Within rVV10, C$_6$H$_{15}$N$_3$O$_7$ (P2$_1$) (at a pressure of 2 GPa) is found to have a volume of 7.9 Å³ per atom. Experiment gives C6H15N3O7 (P21) at ambient pressure a volume of 8.83 Å³/atom (293 K, diffraction).
NiCuAu$_2$ (Cmmm) was studied in r2SCAN, where its nearest neighbours (Cu–Au) equals 2.67 Å and its nearest neighbours (Ni–Au) equals 2.67 Å.
MgPt$_5$P (P4/mmm) was studied in PBEsol + spin-orbit coupling, where its highest phonon energy equals 43 meV.
Within r2SCAN, Sc$_3$Sb$_2$S (P$\bar{3}$m1) is found to have a bulk modulus of 78 GPa.
Nb$_{11}$W (Immm) (at a pressure of 5 GPa) was studied in r2SCAN, where its lattice constant a equals 4.608 Å, its lattice constant b equals 9.215 Å, its lattice constant c equals 9.808 Å, its density equals 9.616 g/cm³, its mean distance to the nearest neighbour equals 2.800 Å and its shortest distance from W to its first shell of neighbours equals 2.784 Å.
Within r2SCAN+rVV10, Pm-3m NdHg(111) on R-3c RhF3(01-12) is found to have a shortest distance across of 2.20 Å and an interface dipole of -5.67 eV.
MnCrN$_2$ (P6$_3$/mmc) was studied in r2SCAN, where its nearest neighbours (Cr–N) equals 2.04 Å and its nearest neighbours (Mn–N) equals 2.12 Å.
Within r2SCAN, CaTiNi2 (P4/mmm) is found to have a permittivity at 633 nm (ε1) of 1.5 and a permittivity at 633 nm (ε2) of 20.
Within BEEF-vdW, TiRuCoAl (Pmmm) is found to have a density of states within about 0.2 eV of the Fermi level of 0.164 states/eV per atom and a mean Fermi velocity of 3.103 10⁵ m/s.
RbTl3Cr2Cl9 (P-3m1) was studied in r2SCAN+U+rVV10, where its energy above hull equals 65 meV/atom, its density equals 4.30 g/cm³ and its formation energy with spin-orbit coupling equals -1.344 eV/atom.
C22H19NOSe (P1) (at 2 GPa) was studied in r2SCAN+D3(BJ), where its volume equals 8.9 Å³ per atom. In the lab, C22H19NOSe (P1) at ambient pressure shows a volume of 10.32 Å³/atom (100 K, diffraction).
Within r2SCAN+U, TlV$_2$WO$_8$ (C2/m) is found to have a site moments (V) of 0.18 μB and a site moments (W) of 0.34 μB.
Within r2SCAN+rVV10, La$_4$AuBr$_5$ (C2/m) is found to have a unscreened plasma energy of free electrons of 1.70 eV, a least unscreened plasma energy over polarisations of 0.69 eV, a lowest plasmon of 10.07 eV, a sunlight absorbed by an opaque piece of 71 %, a daylight through a 10 nm film of 74 % and a width of hyperbolic range of 0.17 eV.
Within PBEsol, rhombohedral BiAlO3 (R3c) (+2.4% uniaxial strain along [11-20], other dimensions held) is found to have a mean electron mass of 0.40 electron masses.
Within r2SCAN with HSE06 band edges, Ca$_{\mathrm{i}}$ in calcio-olivine (Ca$_2$SiO$_4$) (in the growth limit that most favours this defect) is found to have a formation energy with Fermi level at valence band top (charge +2) of -5.44 eV.
CaPdSn (P4/nmm) was studied in HISS, where its volume equals 24.8 Å³ per atom.
Within r2SCAN, HfCu$_2$Al (P6$_3$/mmc) is found to have a density of states within about 0.2 eV of the Fermi level of 0.305 states/eV per atom.
A 2D form of InGaSe$_3$ (C2/m) (N = 2 layers) was studied in PET-OMat-S+D3(BJ) (machine-learned potential), where its cleavage energy equals 0.37 J/m².
Within r2SCAN, Ta3MnRu2 (Cmmm) is found to have an energy of formation of -0.28 eV per atom.
Within HSE06, C$_{18}$H$_{16}$ClN$_2$OP (P$\bar{1}$) is found to have a theoretical band gap of 3.71 eV.
Within r2SCAN, Hf$_2$Ni$_2$Be$_{15}$ (R$\bar{3}$m) is found to have a nearest neighbours (Be–Be) of 2.12 Å, a nearest neighbours (Ni–Be) of 2.28 Å and a nearest neighbours (Hf–Ni) of 2.61 Å.
Within LDA, In$_{\mathrm{Pt}}$[0] (next to 6 Ce and 3 In) in CePtIn (P$\bar{6}$2m) (27-atom host supercell) is found to have a net spin moment of the cell of 1.6 μB and a largest spin moment on one atom of 0.233 μB.
Sc$_3$Cu$_4$Si$_2$ (P$\bar{6}$2m) (keeping the Sc$_3$Zn$_4$Si$_2$ lattice) was studied in HSE06, where its theoretical band gap equals 0.00 eV.
LaRhZnGe$_2$ (I$\bar{4}$m2) was studied in r2SCAN, where its resistivity times mean free path, ρλ (along c) equals 14.14 10⁻¹⁶ Ω m².
Within r2SCAN, Ba$_6$Pd$_2$PtAu (R3) is found to have an elastic constant (C11) of 34.6 GPa, an elastic constant (C12) of 17.6 GPa, an elastic constant (C13) of 16.9 GPa, an elastic constant (C33) of 35.7 GPa, an elastic constant (C44) of 11.8 GPa and an elastic constant (C14) of -0.9 GPa.
Within r2SCAN, Sc$_3$AsP$_2$ (Pnma) is found to have a nearest neighbours (Sc–P) of 2.65 Å and a nearest neighbours (Sc–As) of 2.69 Å.
6H-A Ba$_3$NiSb$_2$O$_9$ was studied in r2SCAN+U, where its mean electron mass equals 0.38 electron masses.
Within r2SCAN with HSE06 band edges, V$_{\mathrm{Si}}$ in Be$_2$GeSiP$_4$ (I$\bar{4}$) (in the growth limit that most favours this defect) is found to have a formation energy with Fermi level in mid gap of 2.23 eV.
Within r2SCAN, La$_{12}$ScAl$_3$ (P4/mmm) (remark: metallic, and in good metals electrons carry most of the heat) is found to have a bulk over shear modulus of 1.75, a longitudinal sound speed of 3.32 km/s, a transverse sound speed of 1.89 km/s, a mean sound speed of 2.10 km/s, a Debye temperature of 198 K and a minimum lattice thermal conductivity of 0.39 W/(m K).
CuPd(110)/Mg-terminated KMgF$_3$(001) (cubic perovskite type) was studied in r2SCAN+rVV10 with HSE06 band edges, where its electron barrier equals 4.94 eV.
ScPt$_6$Al (P4/mmm) was studied in r2SCAN, where its electrons per atom (filled shells, Sc 3d) equals 1.9, its band centre from the Fermi level (filled shells, Sc 3d) equals -3.12 eV, its electrons per atom (filled shells, Pt 5d) equals 9.0, its band centre from the Fermi level (filled shells, Pt 5d) equals -3.52 eV, its electrons per atom (filled shells, Al 3p) equals 2.1 and its band centre from the Fermi level (filled shells, Al 3p) equals -5.06 eV.
Ti4Pt2Zn5 (P2/m) was studied in r2SCAN, where its mean Bader basin volume (Ti) equals 11.5 Å³, its mean Bader basin volume (Pt) equals 20.5 Å³ and its mean Bader basin volume (Zn) equals 16.7 Å³.